Computed values

CuF3 (P6322)
functional: r²SCAN
isochoric heat capacity (50 K): 8.4 J/(mol K)
isochoric heat capacity (100 K): 31.2 J/(mol K)
isochoric heat capacity (200 K): 65.6 J/(mol K)
isochoric heat capacity (298 K): 80.8 J/(mol K)
isochoric heat capacity (600 K): 94.4 J/(mol K)
isochoric heat capacity (1000 K): 97.6 J/(mol K)

PdNa$_2$F$_4$ (No. 14)
functional: r²SCAN
isochoric heat capacity (50 K): 32.9 J/(mol K)
isochoric heat capacity (100 K): 81.2 J/(mol K)
isochoric heat capacity (200 K): 132.3 J/(mol K)
isochoric heat capacity (298 K): 151.9 J/(mol K)
isochoric heat capacity (600 K): 168.0 J/(mol K)
isochoric heat capacity (1000 K): 172.2 J/(mol K)

β-WB
functional: r²SCAN
isochoric heat capacity (50 K): 6.8 J/(mol K)
isochoric heat capacity (100 K): 17.6 J/(mol K)
isochoric heat capacity (200 K): 29.8 J/(mol K)
isochoric heat capacity (298 K): 37.4 J/(mol K)
isochoric heat capacity (600 K): 46.0 J/(mol K)
isochoric heat capacity (1000 K): 48.4 J/(mol K)
experiment: WB (I41/amd): heat capacity 33.52 J/(mol K) (298.16 K)

CeCs$_2$Br$_4$Cl$_2$ (No. 12)
functional: r2SCAN+rVV10
isochoric heat capacity (50 K): 138.6 J/(mol K)
isochoric heat capacity (100 K): 187.2 J/(mol K)
isochoric heat capacity (200 K): 212.4 J/(mol K)
isochoric heat capacity (298 K): 218.7 J/(mol K)
isochoric heat capacity (600 K): 223.2 J/(mol K)
isochoric heat capacity (1000 K): 224.1 J/(mol K)

AsSeI (P21/c)
functional: r2SCAN+rVV10
isochoric heat capacity (50 K): 36.6 J/(mol K)
isochoric heat capacity (100 K): 57.0 J/(mol K)
isochoric heat capacity (200 K): 69.0 J/(mol K)
isochoric heat capacity (298 K): 72.0 J/(mol K)
isochoric heat capacity (600 K): 74.1 J/(mol K)
isochoric heat capacity (1000 K): 74.7 J/(mol K)

CdSiAsP (No. 9)
functional: r²SCAN
isochoric heat capacity (50 K): 25.6 J/(mol K)
isochoric heat capacity (100 K): 50.0 J/(mol K)
isochoric heat capacity (200 K): 77.2 J/(mol K)
isochoric heat capacity (298 K): 88.0 J/(mol K)
isochoric heat capacity (600 K): 96.4 J/(mol K)
isochoric heat capacity (1000 K): 98.4 J/(mol K)

Bi$_2$GeTe$_4$ (No. 166)
functional: r2SCAN+rVV10
isochoric heat capacity (50 K): 109.2 J/(mol K)
isochoric heat capacity (100 K): 152.6 J/(mol K)
isochoric heat capacity (200 K): 168.7 J/(mol K)
isochoric heat capacity (298 K): 172.2 J/(mol K)
isochoric heat capacity (600 K): 173.6 J/(mol K)
isochoric heat capacity (1000 K): 174.3 J/(mol K)

Ba4PbCl10 (R-3m)
functional: r2SCAN+rVV10
isochoric heat capacity (50 K): 160 J/(mol K)
isochoric heat capacity (100 K): 285 J/(mol K)
isochoric heat capacity (200 K): 348 J/(mol K)
isochoric heat capacity (298 K): 362 J/(mol K)
isochoric heat capacity (600 K): 370 J/(mol K)
isochoric heat capacity (1000 K): 374 J/(mol K)

Sr2InGaO5 (Cmc21)
functional: r²SCAN
isochoric heat capacity (50 K): 32.4 J/(mol K)
isochoric heat capacity (100 K): 86.4 J/(mol K)
isochoric heat capacity (200 K): 153.0 J/(mol K)
isochoric heat capacity (298 K): 184.5 J/(mol K)
isochoric heat capacity (600 K): 212.4 J/(mol K)
isochoric heat capacity (1000 K): 220.5 J/(mol K)

Sc$_2$MnTeO$_8$ (No. 65)
functional: r2SCAN+U
isochoric heat capacity (50 K): 17 J/(mol K)
isochoric heat capacity (100 K): 70 J/(mol K)
isochoric heat capacity (200 K): 163 J/(mol K)
isochoric heat capacity (298 K): 217 J/(mol K)
isochoric heat capacity (600 K): 274 J/(mol K)
isochoric heat capacity (1000 K): 289 J/(mol K)

Mn2Ga2Se5 (P-3m1)
functional: r2SCAN+rVV10
isochoric heat capacity (50 K): 81.0 J/(mol K)
isochoric heat capacity (100 K): 154.8 J/(mol K)
isochoric heat capacity (200 K): 201.6 J/(mol K)
isochoric heat capacity (298 K): 213.3 J/(mol K)
isochoric heat capacity (600 K): 221.4 J/(mol K)
isochoric heat capacity (1000 K): 223.2 J/(mol K)

PdPb$_2$Br$_6$ (No. 14)
functional: r2SCAN+rVV10
isochoric heat capacity (50 K): 129.6 J/(mol K)
isochoric heat capacity (100 K): 186.3 J/(mol K)
isochoric heat capacity (200 K): 213.3 J/(mol K)
isochoric heat capacity (298 K): 218.7 J/(mol K)
isochoric heat capacity (600 K): 223.2 J/(mol K)
isochoric heat capacity (1000 K): 224.1 J/(mol K)

η-Ni$_3$W$_3$C
functional: r²SCAN
isochoric heat capacity (50 K): 37.1 J/(mol K)
isochoric heat capacity (100 K): 89.6 J/(mol K)
isochoric heat capacity (200 K): 135.1 J/(mol K)
isochoric heat capacity (298 K): 152.6 J/(mol K)
isochoric heat capacity (600 K): 168.0 J/(mol K)
isochoric heat capacity (1000 K): 172.2 J/(mol K)

SrPtRuO6 (P312)
functional: r²SCAN
isochoric heat capacity (50 K): 33.3 J/(mol K)
isochoric heat capacity (100 K): 76.5 J/(mol K)
isochoric heat capacity (200 K): 138.6 J/(mol K)
isochoric heat capacity (298 K): 173.7 J/(mol K)
isochoric heat capacity (600 K): 208.8 J/(mol K)
isochoric heat capacity (1000 K): 218.7 J/(mol K)

AgYCaTe$_2$Se (No. 63)
functional: r2SCAN+rVV10
isochoric heat capacity (50 K): 72.0 J/(mol K)
isochoric heat capacity (100 K): 119.4 J/(mol K)
isochoric heat capacity (200 K): 141.0 J/(mol K)
isochoric heat capacity (298 K): 145.8 J/(mol K)
isochoric heat capacity (600 K): 148.8 J/(mol K)
isochoric heat capacity (1000 K): 149.4 J/(mol K)

V$_2$InO$_6$ (No. 2)
functional: r2SCAN+U
isochoric heat capacity (50 K): 20.7 J/(mol K)
isochoric heat capacity (100 K): 63.9 J/(mol K)
isochoric heat capacity (200 K): 129.6 J/(mol K)
isochoric heat capacity (298 K): 165.6 J/(mol K)
isochoric heat capacity (600 K): 205.2 J/(mol K)
isochoric heat capacity (1000 K): 216.9 J/(mol K)

α-Zn$_3$P$_2$
functional: r²SCAN
isochoric heat capacity (50 K): 42.0 J/(mol K)
isochoric heat capacity (100 K): 74.0 J/(mol K)
isochoric heat capacity (200 K): 104.5 J/(mol K)
isochoric heat capacity (298 K): 114.5 J/(mol K)
isochoric heat capacity (600 K): 122.0 J/(mol K)
isochoric heat capacity (1000 K): 123.5 J/(mol K)
experiment: heat capacity 116.9 J/(mol K) (298 K)

double perovskite ReBa$_2$LiO$_6$ (No. 225)
functional: r²SCAN
isochoric heat capacity (50 K): 47 J/(mol K)
isochoric heat capacity (100 K): 101 J/(mol K)
isochoric heat capacity (200 K): 166 J/(mol K)
isochoric heat capacity (298 K): 199 J/(mol K)
isochoric heat capacity (600 K): 234 J/(mol K)
isochoric heat capacity (1000 K): 243 J/(mol K)

BiZnBa$_2$As (No. 11)
functional: r2SCAN+rVV10
isochoric heat capacity (50 K): 71.5 J/(mol K)
isochoric heat capacity (100 K): 104.0 J/(mol K)
isochoric heat capacity (200 K): 118.5 J/(mol K)
isochoric heat capacity (298 K): 122.0 J/(mol K)
isochoric heat capacity (600 K): 124.0 J/(mol K)
isochoric heat capacity (1000 K): 124.5 J/(mol K)

PbNa$_2$I$_4$ (No. 65)
functional: r2SCAN+rVV10
isochoric heat capacity (50 K): 111.3 J/(mol K)
isochoric heat capacity (100 K): 152.6 J/(mol K)
isochoric heat capacity (200 K): 168.7 J/(mol K)
isochoric heat capacity (298 K): 171.5 J/(mol K)
isochoric heat capacity (600 K): 173.6 J/(mol K)
isochoric heat capacity (1000 K): 174.3 J/(mol K)

FeAsO4 (Imma)
functional: r2SCAN+U
isochoric heat capacity (50 K): 13.8 J/(mol K)
isochoric heat capacity (100 K): 43.2 J/(mol K)
isochoric heat capacity (200 K): 84.6 J/(mol K)
isochoric heat capacity (298 K): 108.0 J/(mol K)
isochoric heat capacity (600 K): 135.6 J/(mol K)
isochoric heat capacity (1000 K): 144.0 J/(mol K)
experiment: FeAsO4 (phase not stated): heat capacity 117.05 J/(mol K) (298 K)

SnCuF$_6$ (No. 2)
functional: r²SCAN
isochoric heat capacity (50 K): 35.2 J/(mol K)
isochoric heat capacity (100 K): 85.6 J/(mol K)
isochoric heat capacity (200 K): 141.6 J/(mol K)
isochoric heat capacity (298 K): 166.4 J/(mol K)
isochoric heat capacity (600 K): 189.6 J/(mol K)
isochoric heat capacity (1000 K): 196.0 J/(mol K)

MgF$_2$ (No. 205)
functional: r²SCAN
isochoric heat capacity (50 K): 4.8 J/(mol K)
isochoric heat capacity (100 K): 21.3 J/(mol K)
isochoric heat capacity (200 K): 48.6 J/(mol K)
isochoric heat capacity (298 K): 60.6 J/(mol K)
isochoric heat capacity (600 K): 70.8 J/(mol K)
isochoric heat capacity (1000 K): 73.2 J/(mol K)
experiment: MgF2 (P42/mnm): heat capacity 61.59 J/(mol K) (298.15 K, evaluated compilation)

β-VO(SO4) (Pnma)
functional: r2SCAN+U
isochoric heat capacity (50 K): 15.4 J/(mol K)
isochoric heat capacity (100 K): 44.1 J/(mol K)
isochoric heat capacity (200 K): 86.1 J/(mol K)
isochoric heat capacity (298 K): 111.3 J/(mol K)
isochoric heat capacity (600 K): 149.1 J/(mol K)
isochoric heat capacity (1000 K): 163.8 J/(mol K)

FeCu$_2$GeSe$_4$ (No. 121)
functional: r²SCAN
isochoric heat capacity (50 K): 67.2 J/(mol K)
isochoric heat capacity (100 K): 132.8 J/(mol K)
isochoric heat capacity (200 K): 177.6 J/(mol K)
isochoric heat capacity (298 K): 188.8 J/(mol K)
isochoric heat capacity (600 K): 196.8 J/(mol K)
isochoric heat capacity (1000 K): 198.4 J/(mol K)

Ag$_3$BO$_3$ (No. 167)
functional: r²SCAN
isochoric heat capacity (50 K): 56.7 J/(mol K)
isochoric heat capacity (100 K): 86.1 J/(mol K)
isochoric heat capacity (200 K): 114.8 J/(mol K)
isochoric heat capacity (298 K): 131.6 J/(mol K)
isochoric heat capacity (600 K): 156.8 J/(mol K)
isochoric heat capacity (1000 K): 167.3 J/(mol K)

CrP2O8 (C2/c)
functional: r²SCAN
isochoric heat capacity (50 K): 19 J/(mol K)
isochoric heat capacity (100 K): 60 J/(mol K)
isochoric heat capacity (200 K): 129 J/(mol K)
isochoric heat capacity (298 K): 173 J/(mol K)
isochoric heat capacity (600 K): 234 J/(mol K)
isochoric heat capacity (1000 K): 258 J/(mol K)

Gd2Ir2O7 (Fd-3m)
functional: r²SCAN
isochoric heat capacity (50 K): 38 J/(mol K)
isochoric heat capacity (100 K): 91 J/(mol K)
isochoric heat capacity (200 K): 169 J/(mol K)
isochoric heat capacity (298 K): 212 J/(mol K)
isochoric heat capacity (600 K): 255 J/(mol K)
isochoric heat capacity (1000 K): 267 J/(mol K)

orthorhombic-I ZrO$_2$
functional: r²SCAN
isochoric heat capacity (50 K): 5.1 J/(mol K)
isochoric heat capacity (100 K): 19.5 J/(mol K)
isochoric heat capacity (200 K): 43.5 J/(mol K)
isochoric heat capacity (298 K): 56.4 J/(mol K)
isochoric heat capacity (600 K): 69.3 J/(mol K)
isochoric heat capacity (1000 K): 72.6 J/(mol K)
experiment: ZrO2 (baddeleyite, P21/c): heat capacity 56.1 J/(mol K) (298 K)

InBa$_3$Se$_4$Br (No. 140)
functional: r2SCAN+rVV10
isochoric heat capacity (50 K): 124.2 J/(mol K)
isochoric heat capacity (100 K): 182.7 J/(mol K)
isochoric heat capacity (200 K): 211.5 J/(mol K)
isochoric heat capacity (298 K): 218.7 J/(mol K)
isochoric heat capacity (600 K): 223.2 J/(mol K)
isochoric heat capacity (1000 K): 224.1 J/(mol K)

Zn5SeS4 (I-4m2)
functional: r²SCAN
isochoric heat capacity (50 K): 63 J/(mol K)
isochoric heat capacity (100 K): 135 J/(mol K)
isochoric heat capacity (200 K): 205 J/(mol K)
isochoric heat capacity (298 K): 227 J/(mol K)
isochoric heat capacity (600 K): 244 J/(mol K)
isochoric heat capacity (1000 K): 247 J/(mol K)

AlCrO$_6$Sb (P4$_2$nm)
functional: r2SCAN+U
isochoric heat capacity (50 K): 9.0 J/(mol K)
isochoric heat capacity (100 K): 41.4 J/(mol K)
isochoric heat capacity (200 K): 111.6 J/(mol K)
isochoric heat capacity (298 K): 154.8 J/(mol K)
isochoric heat capacity (600 K): 202.5 J/(mol K)
isochoric heat capacity (1000 K): 216.0 J/(mol K)